First-principles data

Task: estimate the r2SCAN+rVV10 result for FrOsF$_{6}$ in R$\bar{3}$.
Answer: average volume per atom 17.6 Å^3/atom

Task: estimate the r2SCAN with HSE06 band edges result for substitutional F on the O site (FO) in Sr$_{6}$TiO$_{8}$ in Fm$\bar{3}$m (site 24e at 0.2 0 0, in the growth that favours it most) (remark: further charges may be stable; Its formation energy is below zero at every Fermi level, so either the crystal takes up this defect in bulk, or a competing phase that would limit it isn't listed).
Answer: defect formation energy ΔH$_{D}$,q (q = +1, E$_{F}$ = E$_{V}$) -3.85 eV and defect formation energy ΔH$_{D}$,q (q = 0, E$_{F}$ = E$_{V}$) -0.15 eV

Q: What does HISS give for the Ti$_{3}$Nb$_{2}$C$_{4}$ (001) surface in C2/m (6.5 Å film) (remark: doubtful: it includes the strain energy of another functional's geometry)?
A: The surface formation energy is 2.76 J/m^2.

Q: What does r2SCAN meta-GGA give for antifluorite Li$_{2}$O?
A: The average volume per atom is 8.0 Å^3/atom.
When it is measured, the volume is 8.26 Å³/atom (diffraction).

Q: What does r2SCAN+rVV10 give for Mg$_{3}$GaBi$_{2}$ in C2/m?
A: The abs(C$_{Q}$) for Bi is 105 MHz and the maximum bismuth nuclear quadrupole resonance (NQR) frequency is 16.3 MHz.

Task: estimate the r2SCAN meta-GGA result for Li$_{2}$MnN$_{2}$ in P$\bar{3}$m1.
Answer: energy separation to the next valence band of the same spin 0.00 eV

Task: estimate the r2SCAN meta-GGA result for La$_{3}$NiC$_{4}$ in C2/m.
Answer: reflectivity at 450 nm 36 %, reflectivity at 550 nm 44 %, reflectivity at 633 nm 53 % and reflectivity at 650 nm 54 %

Q: What does r2SCAN meta-GGA give for the hexagonal Ga$_{2}$S$_{3}$ (11$\bar{2}$0) surface (outermost layer Ga$_{5}$S$_{9}$, subsurface Ga)?
A: The surface formation energy is 0.57 J/m^2.

Task: estimate the r2SCAN meta-GGA result for Fe$_{2}$Ge$_{3}$ in R$\bar{3}$c.
Answer: ε″ (interband, 0.5 eV) 25, ε″ (interband, 0.75 eV) 19, ε″ (interband, 1 eV) 20, ε″ (interband, 1.25 eV) 17, ε″ (interband, 1.5 eV) 18 and ε″ (interband, 2 eV) 26

Q: What does r2SCAN meta-GGA give for NaZn$_{2}$AlTe$_{4}$ in I$\bar{4}$?
A: The bulk modulus B$_{0}$ is 40 GPa.

Task: estimate the r2SCAN shifted to the HSE06 gap result for SrIrF$_{6}$ in R$\bar{3}$.
Answer: computed onset energy in excess of the band gap E$_{g}$ 0.09 eV, E$_{onset}$ (direct absorption, α = 10/μm) 5.72 eV, 589 nm absorption coefficient due to k-conserving transitions 0.00 per μm and ideal solar conversion efficiency of a 0.5 micron thick PV cell without phonon-assisted absorption 4.4 %

Q: What does r2SCAN meta-GGA give for W$_{2}$C in Pnnm?
A: The mean atoms-in-molecules (AIM) basin volume for W is 14.1 Å³ and the mean atoms-in-molecules (AIM) basin volume for C is 9.2 Å³.

Q: What does HISS give for a thin (11$\bar{2}$0)-oriented layer of HfAgZn (about 9 Å thick, with Au for the outermost Ag)?
A: The electronic DOS in a window of about ±0.2 eV centered on the Fermi energy is 0.662 states/eV per atom.

Q: What does DFT (PBEsol) give for substitutional Ge on the Al site (GeAl) in K$_{2}$H$_{2}$AlOF$_{5}$ in Cmcm (1 in 4)?
A: The computed maximum bandgap in the neighbourhood of the Fermi energy is 2.998 eV and the computed highest occupied to lowest unoccupied eigenvalue gap is 0.382 eV.

Task: estimate the r2SCAN with HSE06 band edges result for an Ag-site vacancy (VAg) in AgZn$_{2}$AlSe$_{4}$ in I$\bar{4}$2m (in the growth that favours it most) (remark: further charges may be stable).
Answer: defect formation energy ΔH$_{D}$,q (q = +1, E$_{F}$ = E$_{V}$) 1.00 eV, defect formation energy ΔH$_{D}$,q (q = 0, E$_{F}$ = E$_{V}$) 0.93 eV and defect formation energy ΔH$_{D}$,q (q = -1, E$_{F}$ = E$_{V}$) 1.21 eV

Q: What does r2SCAN+rVV10 give for Rb3YNp2S6 in C2/m?
A: The formation enthalpy is -2.01 eV atom⁻¹.

Q: What does r2SCAN+rVV10 give for LaSiTe$_{3}$ in P2$_{1}$/c?
A: The formation enthalpy is -1.02 eV atom⁻¹.

Q: What does r2SCAN meta-GGA give for B4 Dy1 Rh4 in P4$_{2}$/nmc?
A: The imaginary part of the relative permittivity at 633 nm is 20.

Task: estimate the r2SCAN+rVV10 result for CsCuScBr6 in P1.
Answer: energy above the ground-state hull 58 meV atom⁻¹, E$_{coh}$ 3.45 eV atom⁻¹ and theoretical density 4.27 g cm⁻³

Task: estimate the BEEF-vdW against the same mixture relaxed again result for Ba2BiNbO6 in R-3 (compare: mixture).
Answer: BEEF-vdW energy relative to the mixture of competing phases 20 meV atom⁻¹

Q: What does r2SCAN+rVV10 give for C$_{2}$H$_{3}$N$_{5}$O$_{2}$ in P2$_{1}$/c?
A: The density of states effective mass for electrons is 18 m₀, the 300 K effective density of conduction-band states N$_{C}$ is 1.9e+21 per cm³, the energy separation to the next conduction band is 0.00 eV, the m$_{h}$* is 23 m₀, the hole DOS mass m$_{dh}$ is 18 m₀ and the 300 K effective density of valence-band states N$_{V}$ is 1.9e+21 per cm³.

Task: estimate the r2SCAN meta-GGA result for HfZr$_{6}$Ti$_{2}$ in P6/mmm.
Answer: unscreened Drude ħω_p 3.73 eV, minimum unscreened plasma energy over polarizations 3.50 eV, lowest plasmon energy 8.35 eV, α$_{s}$ (opaque sample) 40 %, T$_{vis}$ of a 10 nm film 16 % and spectral extent of optical hyperbolicity 0.00 eV

Q: What does r2SCAN meta-GGA give for MgNb$_{4}$Se$_{8}$ in C2/m?
A: The niobium 4d density of states at the Fermi energy per eV per niobium atom is 0.095 and the selenium 4p density of states at the Fermi energy per eV per selenium atom is 0.015.

Q: What does r2SCAN meta-GGA give for BaIr$_{2}$Zn$_{5}$ in Immm?
A: The ω$_{p}$ is 4.13 eV, the RMS Fermi velocity is 5.54 ×10⁵ m/s, the figure of merit ρ$_{0λ}$ is 18.7 ×10⁻¹⁶ Ω m², the lowest plasma frequency ω$_{p}$ is 3.35 eV, the highest plasma frequency ω$_{p}$ in any direction is 4.75 eV and the electrical resistivity times electron mean free path (ρ·λ) for transport along the best axis is 14.3 ×10⁻¹⁶ Ω m².

Task: estimate the non-SCC DFTB (tight binding) result for keatite (SiO$_{2}$) in P4$_{3}$2$_{1}$2.
Answer: average volume per atom 13.4 Å^3/atom
When it is measured, the volume is 13.34 Å³/atom (diffraction).

Task: estimate the r2SCAN meta-GGA result for SrMg2S3 in P-3m1 (at 600 K).
Answer: κ$_{L}$ along a 2.0 W/(m K), lattice thermal conductivity along the b axis 2.0 W/(m K) and κ$_{ph}$ ∥ c 1.7 W/(m K)

Task: estimate the r2SCAN meta-GGA result for Y$_{2}$CuP$_{2}$O in C2/m.
Answer: mean Bader charge on yttrium atoms 1.97 e, mean Bader charge on copper atoms 0.08 e, mean Bader charge on phosphorus atoms -1.29 e and mean Bader charge on oxygen atoms -1.44 e

Task: estimate the r2SCAN+rVV10 result for Tl$_{3}$Mn$_{2}$ZrTe$_{6}$ in C2/m.
Answer: abs(m$_{spin}$) on Mn (SOC) 4.37 Bohr magnetons and net spin moment with SOC 9.36 μB per formula unit

Task: estimate the r2SCAN+rVV10 result for K2AsTe2 in Pnma.
Answer: electron occupation of the 5s subshell per tellurium atom 1.8, occupied Te 5s band center relative to the valence band maximum -10.06 eV, electron occupation of the 5p subshell per tellurium atom 4.8 and occupied Te 5p band center relative to the valence band maximum -1.48 eV

Q: What does r2SCAN meta-GGA give for HoErY$_{2}$N$_{4}$ in P2/m (remark: 4f levels left out)?
A: The energy above the ground-state hull is 3 meV atom⁻¹ and the theoretical density is 8.16 g cm⁻³.

Q: What does r2SCAN meta-GGA give for SrMg3GeN4 in I41/a?
A: The elastic stiffness constant C$_{16}$ is -3.4 GPa.

Q: What does r2SCAN+rVV10 give for Cl5 K1 Mg1 Zn1 in C2/c?
A: The first-neighbor distance r(Zn–Cl) is 2.26 Å, the first-neighbor distance r(Mg–Cl) is 2.40 Å and the first-neighbor distance r(K–Cl) is 3.06 Å.